DFT results

Task: estimate the r2SCAN result for Al₃PAsSb [Cm] (under an applied pressure of 1 GPa).
Answer: lowest optical phonon at the zone centre (negative if imaginary) 83.10 cm⁻¹, mean lattice thermal conductivity at 300 K 38.00 W/(m K) and mean lattice thermal conductivity at 300 K with a single isotope of each element 38.58 W/(m K)

Task: estimate the PBE result for Ag2CrO4 [Pnma].
Answer: formation energy -1.08 eV/atom
In experiments on it, the formation enthalpy is -731.5 kJ/mol, or -1.083 eV/atom (298 K, Barin's thermochemical tables).

Task: estimate the r2SCAN result for La₃Fe₄Al₂ [C2/m].
Answer: computed band gap 0.00 eV

Task: estimate the DD-RSH-CAM result for B3 beryllium selenide (-1.6% (110) biaxial strain).
Answer: computed band gap 3.72 eV
In experiments on unstrained BeSe (F-43m), the band gap is 4.2 eV.